DFT results

L-Mg₂NF(101) on an orthorhombic OsAs₂(001) substrate was studied in r2SCAN+rVV10, where its work of separation per unit area equals 1.33 J/m², its minimum interfacial distance equals 1.96 Å and its interface dipole potential equals -2.53 eV. Within r²SCAN, Cr₂MnNi₉ (space group #123) is found to have a m(Cr) of 2.47 Bohr magnetons and a m(Mn) of 3.58 Bohr magnetons. (C₂H₆)(CH₄)(HCl)₂(PCl₂F) (space group #1) was studied in HSE06, where its computed electronic band gap equals 6.07 eV. Within r2SCAN, from the optical spectrum, ThMgNi₄ (space group #216) is found to have a ħω_p (Drude) of 1.97 eV. TiMnB₄ (space group #191) was studied in r²SCAN, where its Mn quadrupolar coupling constant CQ (absolute value) equals 17.0 MHz, its highest NQR transition frequency for Mn equals 5.11 MHz, its electric field gradient Vzz at B equals 0.71 ×10²¹ V/m², its ηQ(B) equals 0.00, its B quadrupolar coupling constant CQ (absolute value) equals 0.694 MHz and its highest NQR transition frequency for B equals 0.347 MHz. Tl2InAlF6 (space group R-3) was studied in r²SCAN, where its number of 5p electrons per indium atom in filled states equals 0.5, its DOS-weighted average of E − E_VBM over occupied In 5p states equals -4.64 eV, its number of 3p electrons per aluminum atom in filled states equals 0.5, its DOS-weighted average of E − E_VBM over occupied Al 3p states equals -5.38 eV, its number of 2p electrons per fluorine atom in filled states equals 5.6 and its DOS-weighted average of E − E_VBM over occupied F 2p states equals -4.06 eV. Within r²SCAN, La₂ScHfPt₂ (space group #72) is found to have a ⟨V_Bader⟩(La) of 26.2 Å^3, a ⟨V_Bader⟩(Sc) of 11.8 Å^3, a ⟨V_Bader⟩(Hf) of 15.6 Å^3 and a ⟨V_Bader⟩(Pt) of 35.6 Å^3. UH₁₂C₈O₆ (space group #2) was studied in r2SCAN and r2SCAN+rVV10, where its highest polar longitudinal optical phonon frequency equals 3095 cm-1. GeVF₄ (space group #31) was studied in r2SCAN+U shifted to the HSE06 gap, where its refractive index along the a axis at 589 nm equals 1.72, its refractive index for 589 nm light polarised parallel to the b-axis equals 1.72 and its RI at 589 nm (along c) equals 1.74. SnB₂S₄ (space group #66) was studied in HSE06, where its electronic part of the relative permittivity (εel) equals 7.32, its index of refraction equals 2.71, its linear birefringence equals 0.186, its below-gap reflectance equals 0.212 and its electronic contribution to the polarizability equals 21.2 Å³ per formula unit. a-Si₀.₅₁Al₀.₃₄La₀.₁₅O₀.₈₉₆N₀.₅₇₃ was studied in r2SCAN+rVV10 (remark: a learned potential made the glass), where its mass density (ρ) equals 3.628 g/cc, its Young's modulus E equals 135.123 GPa, its average cation CN equals 4.611, its average distance between bonded atoms equals 1.957 Å and its ΔE_form equals -2.381 eV atom⁻¹. Within r²SCAN, LiCuP3O9 (space group P212121) is found to have a V/N of 11.0 A^3/atom. In the lab, it shows a volume of 10.97 Å³/atom (diffraction). Bi13O20 (space group I23) was studied in r2SCAN and HSE06 (remark: signs depend on the cell's orientation), where its piezoelectric constant e14 equals -0.82 C/m2. Within HSE06, niobium pentoxide (space group #12) (remark: doubtful: a label or description may not fit the structure that was computed) is found to have a compression modulus of 66 GPa. Within r²SCAN, Pd₄Bi (space group #166) is found to have a V/N of 16.7 A^3/atom. monolayer MoSe₂ contacted by NiSi₂(110) was studied in r2SCAN+rVV10, where its Wad (unrelaxed) equals 0.377 J/m², its out-of-plane spacing between the 2D layer and the electrode equals 3.31 Å, its contact work function equals 4.94 eV and its ΔE_vac on adding the sheet equals -0.137 eV. Within r²SCAN, La₁₅Mg₄In (space group #123) is found to have a spectral width of the indefinite-permittivity range of 0.00 eV and an average interband contribution to Im(ε) in the 800–2500 nm range of 42. Within r2SCAN+rVV10 with HSE06 band edges, tetragonal BaSrTi₂O₆(100) [perovskite (110)] covered by tetragonal CuBSe₂(101) is found to have a valence band lineup (CuBSe₂ measured from BaSrTi₂O₆) of 2.52 eV and a conduction band lineup (CuBSe₂ measured from BaSrTi₂O₆) of 1.56 eV. C₁₂H₁₄MoO₃Si (space group #2) was studied in r2SCAN+rVV10, where its E_form equals -0.25 eV atom⁻¹. CaIn₂Se₄ (space group #66) was studied in r2SCAN+rVV10, where its E_form equals -1.12 eV atom⁻¹. Within PBEsol, SrHfN₂ (space group #166) (on the lattice of CaHfN2) is found to have a softest optical mode frequency at q = 0 (negative if unstable) of 136.2 cm-1. Within r²SCAN, TiNbFe2 (space group P4/mmm) is found to have a ⟨V_Bader⟩(Ti) of 10.3 Å^3, a ⟨V_Bader⟩(Nb) of 14.4 Å^3 and a ⟨V_Bader⟩(Fe) of 15.7 Å^3. YNiPd₂Ga₄ (space group #166) was studied in r²SCAN, where its compression modulus equals 116 GPa. Within r²SCAN, Rh3IrB3 (space group R-3) is found to have an electric field gradient Vzz at Rh of -3.13 ×10²¹ V/m², a ηQ(Rh) of 0.77, an electric field gradient Vzz at B of -0.64 ×10²¹ V/m², a B quadrupolar coupling constant CQ (absolute value) of 0.625 MHz and a highest NQR transition frequency for B of 0.331 MHz. Within r²SCAN, FeCoGa₂ (space group #123) is found to have an intensity reflection coefficient at 450 nm of 47 %, an intensity reflection coefficient at 550 nm of 51 %, an intensity reflection coefficient at 633 nm of 54 % and an intensity reflection coefficient at 650 nm of 55 %. Within r2SCAN+rVV10, cubic TiN(100) on a bcc Nb(100) substrate is found to have a work of separation per unit area of 2.78 J/m², a minimum interfacial distance of 2.23 Å and a contact potential difference (CPD) of -0.801 eV. Within r²SCAN, La₆IrSn₂ (space group #189) is found to have a density of states at the Fermi level with spin-orbit coupling of 1.03 per eV per atom. CoC₂N₂S₂ (space group #2) was studied in PET-OMat-S (machine-learned potential) (remark: doubtful: it includes the strain energy of another functional's geometry), where its E_form equals 0.13 eV atom⁻¹. In experiments on CoC2N2S2 (C2/m), the formation enthalpy is 101 kJ/mol, or 0.15 eV/atom (298 K). Within r²SCAN, La₄MnOS₆ (space group #186) is found to have a vibrational contribution to the free energy at 50 K of 33 meV atom⁻¹, a vibrational contribution to the free energy at 100 K of 29 meV atom⁻¹, a vibrational contribution to the free energy at 200 K of 9 meV atom⁻¹, a vibrational contribution to the free energy at 298 K of -20 meV atom⁻¹, a vibrational contribution to the free energy at 600 K of -154 meV atom⁻¹ and a vibrational contribution to the free energy at 1000 K of -391 meV atom⁻¹. Within r2SCAN with HSE06 band edges, an oxygen-site vacancy (V_{O}) in lutetium pyrogermanate (space group #2) (site 2i at 0.04 0.9 0.64) (remark: further charges may be stable) is found to have a full width at half maximum of the emission band at 300 K for hole capture at charge 0 of 0.75 eV. MgPd3H (space group Pm-3m) was studied in r²SCAN, where its number of 4d electrons per palladium atom in filled states equals 9.5, its occupied Pd 4d band center relative to the Fermi level equals -2.57 eV, its number of 1s electrons per hydrogen atom in filled states equals 1.1 and its occupied H 1s band center relative to the Fermi level equals -7.33 eV. BiPdS (space group #198) was studied in r²SCAN, where its ⟨V_Bader⟩(Bi) equals 23.9 Å^3, its ⟨V_Bader⟩(Pd) equals 18.3 Å^3 and its ⟨V_Bader⟩(S) equals 21.7 Å^3.